Computed values

Cu3Au-type TiZn3 / PET-OMat-S (machine-learned potential) / lowest zone-center optical phonon frequency (negative if imaginary) 141.1 cm^-1
ScAl2N3 (space group I-4m2, No. 119), uniaxial strain ε = -1.5% along [110] / PBEsol / bulk modulus 181 GPa
thortveitite-type In2Si2O7 / HSE06 / calculated Eg 4.8 eV
rhombohedral Bi2Te3, two-dimensional (2D) nanosheet, 1L / CHGNet 0.3.0+D3(BJ) (machine-learned potential) / cleavage energy Ecl 0.4 J m-2
SnTe (space group Cmcm, No. 63) / optB88-vdW / volume 35 Å³ per atom; vs measured: SnTe (Fm-3m): volume 31.55 Å³/atom (diffraction)
Ga6SeS5 (space group Cm, No. 8), two-dimensional (2D) nanosheet, 2-layer-thick film / PBE+D3(BJ) / cleavage energy Ecl 0.3 J m-2
Na3Al2Sn2Sb (space group Cmcm, No. 63) / r2SCAN+rVV10 / volume 26 Å³ per atom
AlIn2P2As (space group I-4m2, No. 119) / PBE / hole effective mass mh* harmonically averaged over directions 0.146 m_e
AcIn3 (space group Pm-3m, No. 221) / r2SCAN / enthalpy of formation -0.5 eV/atom
Ba2SrSi6 (space group P-3m1, No. 164) / PBE / enthalpy of formation -0.4 eV/atom
GdCu2 (space group Imma, No. 74) / PBE / modulus of elasticity in shear 22.3 GPa / Young's modulus of elasticity 61 GPa
6H-SiC / GW (G0W0 from PBE) / calculated Eg 2.9 eV; vs measured: band gap 2.86 eV (6H, 300 K)